Computed values

1. TiNbB (P3m1, no. 156), lattice fixed to that of TiNbC: r²SCAN (remark: doubtful) Drude plasma energy (along c) 2.118 eV
2. GaBP<sub>2</sub> (P-4m2, no. 115), -1.5% biaxial strain parallel to (001): GGA-PBEsol lattice constant a 3.418 Å, lattice constant c 5.181 Å, density 3.908 g/cm³, mean distance to the nearest neighbour 2.086 Å, shortest distance from P to its first shell of neighbours 2.021 Å, longest distance from P to its first shell of neighbours 2.282 Å
3. RbSbClF<sub>3</sub> (I-42m, no. 121): HSE calculated least direct gap 4.75 eV
4. NiCoSi<sub>2</sub> (P4/mmm, no. 123): GGA-PBEsol phonon-limited resistivity at 300 K 35 μΩ cm
5. KCdScTe<sub>3</sub> (Cmcm, no. 63): HSE calculated least direct gap 1.83 eV
6. CsKAgSb (Ama2): r²SCAN+rVV10 density 4.43 g/cm³, cohesive energy 2.38 eV/atom
7. HfSiS (P4/nmm, no. 129): r²SCAN+rVV10 net moment 0.0 μB/atom
8. Rb<sub>2</sub>Co<sub>2</sub>O<sub>5</sub> (R-3m, no. 166): r²SCAN+U largest atomic moment 2.75 μB, magnetisation 0.00 T, lead of parallel spins over the best other order -464 meV per magnetic atom
9. Ca₂AsBr (R-3m): PBEsol+D3 energy of formation -1.8 eV/atom
10. BaMn<sub>2</sub>N<sub>2</sub> (I4/mmm, no. 139), transition: Néel: PBE force theorem, Monte Carlo Néel temperature by the force theorem 905 K
11. CsPbIBr<sub>2</sub> (P4/mmm, no. 123): r²SCAN+rVV10 net moment 0.0 μB/atom
12. TaTe<sub>4</sub>I (P-1, no. 2): HSE calculated band gap 0.7 eV
13. Fe<sub>2</sub>SiO<sub>4</sub> spinel: r²SCAN energy of formation -2.0 eV/atom; vs experimental value: formation enthalpy -1472 kJ/mol, or -2.179 eV/atom (298.15 K)
14. BaAg<sub>2</sub>SiSe<sub>4</sub> (I-42m, no. 121): r²SCAN+rVV10 calculated band gap 0.7 eV; vs experimental value: band gap 1.83 eV (tetragonal)
15. As<sub>5</sub>Te<sub>7</sub>I (Cm, no. 8): r²SCAN+D4 holes' least distance to the next band, among the states near their edge 0.30 eV, hole mass in the lightest direction 0.19 mₑ, hole mass in the heaviest direction 3.72 mₑ, holes' distance to the next band at their edge 0.45 eV, mean mass of the heavier carrier 0.49 mₑ
16. zinc-blende SiGe (F-43m, no. 216): SevenNet-l3i5 (machine-learned potential) shear modulus (Hill average) 39.86 GPa, Young's modulus (Hill average) 102.4 GPa, energy relative to the Pmm2 structure 18.30 meV/atom, Poisson's ratio (Hill average) 0.284, Vickers hardness (empirical estimate) 6.019 GPa, longitudinal speed of sound in a polycrystal 5.881 km/s
17. MgVSiO<sub>4</sub> (Cmcm, no. 63): r²SCAN+U net moment 0.0 μB/atom
18. MnZr<sub>2</sub>Cl<sub>6</sub> (P3m1, no. 156): r²SCAN+U density 3.63 g/cm³, energy above competing phases 24 meV/atom
19. RbYMn<sub>2</sub>O<sub>6</sub> (P-6m2, no. 187): GGA-PBE volume 12 Å³/atom
20. CsTl<sub>4</sub>I<sub>5</sub> (C2/m, no. 12): GGA-PBE density 5.48 g/cm³, energy above competing phases 8 meV/atom, cohesive energy 2.38 eV/atom
21. Hf<sub>2</sub>TiB<sub>6</sub> (R-3m, no. 166): PET-OMAD-S (machine-learned potential) energy of formation -1.1 eV/atom
22. BiSbTe<sub>3</sub> (R3m, no. 160): r²SCAN+rVV10 static permittivity 105
23. ScI<sub>2</sub>F (Immm, no. 71): the Bethe-Salpeter equation (on r²SCAN's bands) binding energy of the lowest singlet exciton by the Bethe-Salpeter equation 0.450 eV, height of the lowest singlet exciton above the lowest triplet 18.8 meV
24. TlPbTe<sub>2</sub>Cl<sub>2</sub> (Cmcm, no. 63): r²SCAN+rVV10, for the best-conducting or the mean polarisation energy of the lowest plasmon for the best-conducting or the mean polarisation 2.34 eV
25. GeAs (C2/m, no. 12): r²SCAN+D4 volume 25 Å³/atom
26. K<sub>2</sub>Si<sub>4</sub>O<sub>9</sub> (P6<sub>3</sub>/m, no. 176), temperature: 300, bands: hse06, carriers: holes, doping: 19: perturbation theory (r²SCAN) electronic permittivity, as AMSET was given it 2.6
27. B2NP (P3m1), -0.75% biaxial strain in the (0001) plane: GGA-PBEsol lattice constant a 2.855 Å, lattice constant c 4.859 Å, density 3.225 g/cm³, mean distance to the nearest neighbour 1.684 Å, shortest distance from P to its first shell of neighbours 1.836 Å, longest distance from P to its first shell of neighbours 1.975 Å
28. ZnTe, doped with 10^19.86 cm⁻³ As and 10^18.7 cm⁻³ In, grown at 1000 °C with anion share 0.32: VASP (PBEsol) log10 of the holes per cm³ 19.83, log10 of the compensating charge per cm³ 18.02, log10 of the solubility per cm³ 20.43, supersaturation -0.341 eV
29. Fe<sub>2</sub>PdZn (P4/mmm, no. 123): r²SCAN (remark: not the ground state; doubtful: the average over energy may be far from the value at the Fermi level itself, and can even change the other way) density of states within about 0.4 eV of the Fermi level 0.864 states/eV per atom
30. rock-salt LiI, -2% uniaxial strain parallel to [001]: GW (G0W0 from PBE) calculated band gap 6.0 eV; vs experimental value: unstrained LiI (NaCl structure, Fm-3m): band gap 6.1 eV
31. hcp Zn (P63/mmc), at 10 GPa: GGA-PBEsol volume 13 Å³/atom; vs experimental value: Zn (P63/mmc) at ambient pressure: volume 15.21 Å³/atom (diffraction)
32. NiMn<sub>2</sub>VO<sub>6</sub> (R3, no. 146): r²SCAN+rVV10 energy of formation -2.1 eV/atom